First-principles data

Compound; Space group; Case; measured; Method; Remark; Result
AgNiGaF6; P-31c; at 600 kelvin; -; r²SCAN+U; -; "median free path (heat carriers) 3.0 nm; median speed (heat carriers) 1.8 km/s; median lifetime (heat carriers) 1.7 ps"
C3H4AgN3; Pna21; -; -; r²SCAN and r²SCAN+rVV10; -; highest polar longitudinal frequency 3262 cm-1
MgHf(SO4)3; R3c; -; -; r2SCAN; -; "density 3.31 g/cm³; energy above competing phases -29 meV/atom; cohesive energy 5.11 eV/atom"
KPb; I41/acd; -; -; r2SCAN; -; highest polar longitudinal frequency 116 cm-1
PdGeTeS2; C2/m; -; -; r²SCAN+rVV10; -; distance to the next valence band 0.16 eV
InSe on WSe2; -; -; -; r²SCAN+rVV10; -; "binding energy 14.3 meV/Å²; spacing 3.53 Å; interface dipole 0.0432 eV"
GdCrO3; Pnma; -; density = 7.662 g/cm³ (perovskite, from unit-cell volume); r2SCAN; -; "density 7.67 g/cm³; energy above competing phases -76 meV/atom; cohesive energy 6.36 eV/atom"
amorphous Fe42Co31Mo15Ta12; -; -; -; r2SCAN; a learned potential made the glass; "density 10.020 g/cm³; mean coordination 12.625; mean bond length 2.650 Å; formation energy 0.155 eV/atom"
AgCoS2; R-3m; -; -; r²SCAN+rVV10; -; formation energy -0.41 eV per atom
defect chalcopyrite CdGa2Se4; -; -; band gap = 2.43 eV; HSE06; -; computed band gap 2.40 eV
NdCuSi; P63/mmc; -; -; r2SCAN; -; "colour CIELAB (L*) 66; colour CIELAB (a*) 12; colour CIELAB (b*) 7; colour CIELAB (C*) 13"
Sr2BiCrO6; C2/m; -; -; r²SCAN+U; -; "shear modulus 57.6 GPa; Young's modulus 153 GPa; Poisson ratio 0.33; density 6.78 g/cm³; hydrostatic bulk modulus 150 GPa; universal anisotropy index 1.1"